First-principles data

post-aragonite SrCO$_{3}$ was studied in GW (G0W0 from r²SCAN), where its calculated least direct gap equals 8.27 eV, its quasiparticle weight at valence top equals 0.80, its quasiparticle weight at conduction bottom equals 0.84, its calculated band gap with spin-orbit coupling equals 8.10 eV and its calculated least direct gap with spin-orbit coupling equals 8.27 eV.
NpThNa$_{2}$N$_{4}$ (P2/m) was studied in HSE06, where its calculated least direct gap equals 1.96 eV.
MgCaP$_{2}$O$_{7}$ (P$\bar{1}$) was studied in HSE06, where its calculated least direct gap equals 7.22 eV and its calculated band gap with spin-orbit coupling equals 7.22 eV.
Hf$_{3}$Sr$_{4}$O$_{10}$ (I4/mmm) was studied in HSE06, where its calculated least direct gap equals 5.53 eV.
Within HSE06, Tb$_{5}$CsS$_{8}$ (C2/m) (remark: 4f levels left out) is found to have a calculated least direct gap of 3.11 eV.
Within HSE06, AlInZnTe$_{4}$ (I$\bar{4}$) is found to have a calculated least direct gap of 1.93 eV and a calculated band gap with spin-orbit coupling of 1.59 eV.
Within HSE06, Bi2MgHfO6 (P21/c) is found to have a calculated least direct gap of 4.14 eV, a calculated band gap with spin-orbit coupling of 3.45 eV and a calculated least direct gap with spin-orbit coupling of 3.51 eV.
AlInTe$_{3}$ (Cc) was studied in HSE06, where its calculated least direct gap equals 1.84 eV, its density equals 4.98 g/cm³ and its energy above competing phases equals 7 meV/atom.
BaMgTaN3 (Cmcm) was studied in r²SCAN, where its calculated least direct gap equals 2.19 eV.
NaZnAsO4 (P63) was studied in HSE06, where its calculated least direct gap equals 4.96 eV and its calculated band gap with spin-orbit coupling equals 4.96 eV.
Mg2CdTe3 (Cc) was studied in r²SCAN, where its calculated least direct gap equals 2.39 eV.
orthorhombic FeLaO$_{3}$ was studied in r²SCANh, where its calculated least direct gap equals 3.11 eV.
InScNa$_{2}$O$_{4}$ (P2/m) was studied in HSE06, where its calculated least direct gap equals 4.64 eV and its calculated band gap with spin-orbit coupling equals 4.50 eV.
K2Zn3O4 (C2/c) was studied in HSE06, where its calculated least direct gap equals 3.12 eV and its calculated band gap with spin-orbit coupling equals 3.11 eV.
Within r²SCAN0, BaN$_{6}$ (P2$_{1}$/m) is found to have a calculated least direct gap of 6.14 eV.
RbCuBr6 (P-1) was studied in HSE06, where its calculated least direct gap equals 0.94 eV and its calculated band gap with spin-orbit coupling equals 0.66 eV.
Within r²SCAN+rVV10, In2TeSe5 (P1) is found to have a calculated least direct gap of 0.51 eV.
Within HSE06, SrCsBr$_{3}$ (Pnma) is found to have a calculated least direct gap of 5.80 eV.
Within r²SCAN+rVV10, C$_{14}$H$_{16}$N$_{6}$O$_{2}$ (Cc) is found to have a calculated least direct gap of 2.71 eV.
FeBaO$_{4}$ (I4$_{1}$/a) was studied in HSE06, where its calculated least direct gap equals 3.05 eV.
N$_{2}$H$_{7}$PO$_{4}$ (P2$_{1}$2$_{1}$2$_{1}$) was studied in HSE06, where its calculated least direct gap equals 7.48 eV and its calculated band gap with spin-orbit coupling equals 7.47 eV.
Li4CrMoO6 (C2) was studied in HSE06, where its calculated least direct gap equals 2.07 eV.
Experiment gives GaTaO4 (P2/c) a band gap of 4.61 eV (powder, diffuse reflectance). wolframite-type GaTaO4 (P2/c) was studied in r²SCAN, where its calculated least direct gap equals 4.27 eV and its calculated band gap with spin-orbit coupling equals 4.08 eV.
Within HSE06, C6H5NO7PbS (P-1) is found to have a calculated least direct gap of 2.99 eV, a calculated band gap with spin-orbit coupling of 2.87 eV and a calculated least direct gap with spin-orbit coupling of 2.98 eV.